{"formula": "rock-salt sodium bromide", "case": "at 2 GPa", "experiment": "NaBr (Fm-3m) at ambient pressure: band gap 7.1 eV", "xc": "GW (G₀W₀@PBE)", "calculated Eg (direct) [eV]": 6.893}